Simulation summary

Crystal  Symmetry  System  Method  Remark  Atomic volume [Å³ per atom]  experiment
MnPt  P4/mmm  -  PET-OMat-S (machine-learned potential)  not the ground state  15.0  volume = 14.66 Å³/atom (diffraction)
B₂SeS  R3m  -  r²SCAN+rVV10  -  15.0  -
LiCuSc₂S₄  C2/m  -  r²SCAN  -  17.3  -
CoO  P6₃/mmc  -  r²SCAN+U  -  9.7  CoO (Fm-3m): volume = 9.71 Å³/atom (diffraction)
Pb₂GaNbO₆  Amm2  -  r²SCAN  -  12.9  -
TaAu₃  Fm-3m  -  GGA-PBEsol  -  16.9  -
RbLuS₂  R-3m  -  GGA-PBEsol  -  25.3  volume = 26.25 Å³/atom (293 K, diffraction)
SrCuO3  Pm-3m  -  r²SCAN  -  11.2  -
HfAlB₄  Pmmm  -  PET-OMAD-S (machine-learned potential)  -  9.2  -
TlVWCl₆  P3m1  -  r²SCAN+U  -  28.8  -
NaPF₆  Fm-3m  -  CHGNet 0.3.0 (machine-learned potential)  -  15.3  volume = 13.79 Å³/atom (diffraction)
TlIF  C2/m  -  rev-vdW-DF2  -  30.2  -
rock-salt BaSe  -  -  r²SCAN  -  36.7  volume = 35.94 Å³/atom (diffraction)
wurtzite CdSe  -  under 1.5 GPa  PET-MAD-S 1.6+D3(BJ) (machine-learned potential)  -  27.6  CdSe (P63mc) at ambient pressure: volume = 28.05 Å³/atom (diffraction)
TiMoH₄  R-3m  -  r²SCAN  -  7.1  -
CaAg₂F₈  I422  -  r²SCAN  -  14.5  -
α-Ti  -  under 3 GPa  GFN1-xTB (tight binding)  -  17.9  Ti (P63/mmc) at ambient pressure: volume = 17.66 Å³/atom (diffraction)
Cs₂Nb₃ReO₁₂  R3m  -  r²SCAN  -  16.0  -
B2 LaMg  Pm-3m  no spin  r²SCAN  -  31.5  LaMg (Pm-3m): volume = 31.05 Å³/atom (diffraction)
YPt₄Ga  P6/mmm  -  r²SCAN  -  17.9  -
MnRh₂Be  P4/mmm  -  GGA-PBE  -  12.1  -
PbSnSeS  Pmc21  -  r²SCAN+rVV10  -  26.8  -
Cs₄Mo₂O₇(O₂)  Cm  -  r²SCAN+U  -  22.4  -
Ti2Ag  I4/mmm  +1.5% biaxial strain in the (001) plane  r²SCAN  -  17.2  -